Computed values

We ran optB88-vdW on NbTaW2 (Fm-3m, no. 225) and found that its lowest zone-center optical phonon frequency (negative if imaginary) is 158.0 cm^-1.

We ran DFT (PBEsol) on Au5Sn (R32, no. 155) ([0001] axis strained by +1.5%, remaining dimensions unchanged) and found that its lowest zone-center optical phonon frequency (negative if imaginary) is 37.14 cm^-1.

When wolframite nickel tungsten oxide (-1% (001) biaxial strain) is calculated with SevenNet-0 (machine-learned potential) (remark: not the ground state), the lowest zone-center optical phonon frequency (negative if imaginary) is 93.55 cm^-1.

We ran r2SCAN+D3(BJ) on 1T-SnSe2 (P-3m1) (+1.5% uniaxial strain along [11-20]) and found that its lowest zone-center optical phonon frequency (negative if imaginary) is 122.1 cm^-1, its average lattice thermal conductivity at 300 K is 6.631 W m-1 K-1, its κL perpendicular to c at 300 K is 9.203 W m-1 K-1 and its directionally averaged lattice thermal conductivity at 300 K without isotope scattering is 6.750 W m-1 K-1. As measured, unstrained SnSe2 (P-3m1) has a thermal conductivity of 0.9 W/(m K) (single crystal, along c, 300 K, laser flash) and a thermal conductivity of 6.9 W/(m K) (single crystal, in the basal plane, 300 K, laser flash).

When ZrCoNi4 (F-43m) (at 2.5 GPa) is calculated with hybrid DFT (HSE06), the lowest zone-center optical phonon frequency (negative if imaginary) is 128.3 cm^-1.

We ran DFT (r2SCAN) on LiPd7 (Fm-3m, no. 225) and found that its lowest zone-center optical phonon frequency (negative if imaginary) is 93.39 cm^-1.

We ran MACE-MPA-0 (machine-learned potential) on WH (P63/mmc) (-1.5% biaxial strain in the (0001) plane) and found that its lowest zone-center optical phonon frequency (negative if imaginary) is 115.5 cm^-1.

We ran DFT (r2SCAN) on O4SiSn (Cmmm, no. 65) and found that its lowest zone-center optical phonon frequency (negative if imaginary) is 149.3 cm^-1, its average lattice thermal conductivity at 300 K is 30.04 W m-1 K-1 and its directionally averaged lattice thermal conductivity at 300 K without isotope scattering is 31.25 W m-1 K-1.

When GaIn2La3 (P-3m1, no. 164) ([11-20] axis strained by +1.5%, remaining dimensions unchanged) is calculated with PET-OMAD-S (machine-learned potential), the lowest zone-center optical phonon frequency (negative if imaginary) is 37.09 cm^-1.

We ran DFT (r2SCAN) on FeNi3 (I4/mmm) and found that its lowest zone-center optical phonon frequency (negative if imaginary) is 199.3 cm^-1.

When Ga4N3P (Pm, no. 6) is calculated with DFT (r2SCAN), the lowest zone-center optical phonon frequency (negative if imaginary) is 100.3 cm^-1.

We ran PET-OMat-S (machine-learned potential) on Ga2MgTe4 (P-42m, no. 111) and found that its lowest zone-center optical phonon frequency (negative if imaginary) is 54.13 cm^-1.

We ran DFT (PBEsol) on CaScSeTe (R3m, no. 160) and found that its lowest zone-center optical phonon frequency (negative if imaginary) is 123.5 cm^-1, its basal-plane resistivity due to electron-phonon scattering at 300 K is 33.89 micro-ohm cm, its ρc (phonon-limited, 300 K) is 55.95 micro-ohm cm, its total EPC strength λ is 0.372 and its electronic mean free path ℓ at 300 K is 5.118 nm.

We ran DFT (r2SCAN) on Ba2GeZn (Fm-3m, no. 225) and found that its lowest zone-center optical phonon frequency (negative if imaginary) is 65.41 cm^-1.

We ran DFT (PBEsol) on CoFeO3 (R3c) (on the lattice of TiFeO3) and found that its lowest zone-center optical phonon frequency (negative if imaginary) is 162.1 cm^-1.

We ran DFT-LDA on boron nitride (P-6m2, no. 187) (ε_[0001] = +1.5%, uniaxial) and found that its lowest zone-center optical phonon frequency (negative if imaginary) is 50.27 cm^-1.

We ran GFN1-xTB (tight binding) on Pb5SnSe3Te3 (P3m1) and found that its lowest zone-center optical phonon frequency (negative if imaginary) is 28.55 cm^-1.

When CFO3RbSr (P-6m2, no. 187) is calculated with r2SCAN+D3(BJ), the lowest zone-center optical phonon frequency (negative if imaginary) is 93.21 cm^-1, the average high-frequency dielectric constant is 2.323, the long-wavelength index of refraction (isotropic average) is 1.524 and the signed birefringence (nε − nω) is -0.104.

When Au3LiLu4 (P4/mmm, no. 123) is calculated with DFT (r2SCAN), the lowest zone-center optical phonon frequency (negative if imaginary) is 36.89 cm^-1.

We ran DFT (r2SCAN) on Bi2CrInO6 (R3, no. 146) and found that its lowest zone-center optical phonon frequency (negative if imaginary) is 77.44 cm^-1.

We ran PET-OMAD-S (machine-learned potential) on Al2CaSe6Zn2 (P1, no. 1) and found that its lowest zone-center optical phonon frequency (negative if imaginary) is 49.24 cm^-1.

When LiIn3P2Te2 (P-4m2) is calculated with DFT (PBEsol), the lowest zone-center optical phonon frequency (negative if imaginary) is 34.58 cm^-1.

When AgCaClS (R-3m, no. 166) (same cell size and shape as CaAgSeCl) is calculated with PET-OMat-S+D3(BJ) (machine-learned potential), the lowest zone-center optical phonon frequency (negative if imaginary) is 42.93 cm^-1.

When Ag2Br6PbSn (Cm, no. 8) (+2% (001) biaxial strain) is calculated with DFT (PBEsol), the lowest zone-center optical phonon frequency (negative if imaginary) is 12.14 cm^-1, the average high-frequency dielectric constant is 4.661 and the long-wavelength index of refraction (isotropic average) is 2.159.

We ran vdW-DF2 on Lu (P63/mmc) (+0.75% uniaxial strain along [11-20]) and found that its lowest zone-center optical phonon frequency (negative if imaginary) is 68.15 cm^-1.

We ran MACE-MPA-0 (machine-learned potential) on AgBHg2Se4 (I-4, no. 82) (-1.6% (001) biaxial strain) and found that its lowest zone-center optical phonon frequency (negative if imaginary) is 24.74 cm^-1.

When C2Ge3Sn (Cm, no. 8) (under 2 GPa pressure) is calculated with SevenNet-0 (machine-learned potential) (remark: doubtful: it relaxed to a cell whose proportions differ from the given one's by over 8%), the lowest zone-center optical phonon frequency (negative if imaginary) is 51.95 cm^-1.

When Ir5Mo (Cmmm, no. 65) (under 12 GPa pressure) is calculated with DFT (PBEsol), the lowest zone-center optical phonon frequency (negative if imaginary) is 120.4 cm^-1.

When GaZn3 (I4/mmm, no. 139) is calculated with DFT (PBEsol), the lowest zone-center optical phonon frequency (negative if imaginary) is 95.63 cm^-1.

When Mg2Mn5Se2Te5 (R3m, no. 160) is calculated with SevenNet-0 (machine-learned potential) (remark: not the ground state), the lowest zone-center optical phonon frequency (negative if imaginary) is 14.90 cm^-1.

We ran hybrid DFT (HSE06) on AlAu2Mg (P63/mmc, no. 194) and found that its lowest zone-center optical phonon frequency (negative if imaginary) is 42.56 cm^-1.

We ran hybrid DFT (HSE06) on CaGa2Li2Sc (P-3m1, no. 164) (same cell size and shape as CaScCu2Ga2) and found that its lowest zone-center optical phonon frequency (negative if imaginary) is 112.3 cm^-1.